First-principles data

- As1 Cl4 Ga1 Hg3 S1 (P6_3mc, No. 186): DFT-HSE06 computed least direct gap 3.93 eV
- C1 Mo1 N2 Nb2 (P3m1, No. 156): DFT-PBEsol bulk modulus 344 GPa
- Al1 Cu1 Te2, nanosheet, +6% in-plane uniaxial strain perpendicular to the shortest lattice vector, other dimensions fixed: PW91 mean electron effective mass 0.20 m_e
- Br1 Fe1 La1 (P-3m1, No. 164): r2SCAN+rVV10 (remark: the magnetic order is undecided) largest atomic moment 2.45 μB, magnetisation 0.22 T, size of the spin polarisation at Fermi level 52 %, lead of parallel spins over the best other order 0.0 meV per magnetic atom
- Ge2 Si1 Sn1 (R3m, No. 160): DFT (LDA) density of states within about 0.4 eV of the Fermi level 0.077 states/eV per atom
- S2 W1 (P6_3/mmc, No. 194), nanosheet, layer count 2: DFT (LDA) cleavage energy 0.20 J/m2
- Hg1 O3 Sb1 (P-31m, No. 162): r2SCAN with independent particles and HSE06's gap, at 589 nm birefringence at 589 nm, if that lies below the direct gap 0.639, refractive index at 589 nm, if that lies below the direct gap 2.21
- Ge1 Mg1 N2 (R-3m, No. 166), (0001)-plane biaxial strain: +1.5%: HSE06@PBE computed band gap 3.45 eV; vs experiment: Ge1 Mg1 N2 (Pna21): band gap = 4.28 eV (film, optical transmittance)
- Ni2 Sb1 Y5 (I4/mcm, No. 140): DFT-r2SCAN net magnetic moment 0.00 μB/atom
- half-Heusler HfPtGe (F-43m, No. 216), ε_biax = +2% in the (110) plane, all other strains zero: HSE06@PBE computed band gap 1.17 eV
- half-Heusler ZrCoAs: DFT-PBEsol lowest optical phonon at the zone centre (negative if imaginary) 222.8 cm⁻¹, mean electronic relative permittivity 18.01, mean lattice thermal conductivity at 300 K 22.31 W/(m K), mean lattice thermal conductivity at 300 K with a single isotope of each element 23.00 W/(m K), long-wavelength refractive index (mean over directions) 4.244, birefringence (extraordinary less ordinary index) 0.000
- Cr (Im-3m), at 2 GPa: DFT-r2SCAN volume 11.1 Å³/atom; vs experiment: Cr (Im-3m) at ambient pressure: volume = 11.99 Å³/atom (diffraction)
- Li2 Ni1 Si3 (P6_3/mmc, No. 194): DFT-r2SCAN volume 13.2 Å³/atom
- NaBiSe2 (R-3m): PET-OMAD-S (machine-learned potential) bulk modulus 36 GPa
- Bi1 Sb1 Se3 (R3m, No. 160), nanosheet, 1-layer-thick film: DFT (LDA) cleavage energy 0.29 J/m2
- As2 B1 Mn3 Ru3 (P-6, No. 174): DFT-r2SCAN density 8.52 g/cm³, energy above competing phases 107 meV/atom, cohesive energy 4.79 eV/atom, states at Fermi level 0.34 per eV per atom
- Ge1 La1 Sc1 (I4/mmm, No. 139): DFT-r2SCAN largest atomic moment 0.26 μB, magnetisation 0.15 T, size of the spin polarisation at Fermi level 61 %
- CsGaSbBr7 (P21/m): r2SCAN+rVV10 computed band gap 3.08 eV
- Mn2Tc3O8 (R3m): r2SCAN+U volume 11.8 Å³/atom
- TlAlTe2 (I4/mcm): HSEsol computed band gap 0.86 eV
- Ba1 I1 Te1 (C2/m, No. 12): rev-vdW-DF2 net magnetic moment 0.00 μB/atom
- Si2CN2H2 (Cmc2_1, No. 36): r2SCAN+D4 volume 9.1 Å³/atom
- ε-Ti2N (P42/mnm): DFT-r2SCAN density 4.95 g/cm³, energy above competing phases -70 meV/atom, cohesive energy 6.18 eV/atom, states at Fermi level 0.45 per eV per atom; vs experiment: density = 4.91 g/cm³ (X-ray density)
- Mo2 S6 Zr1 (Cm, No. 8), nanosheet, 1-layer-thick film: PBE+D3(BJ) cleavage energy 0.54 J/m2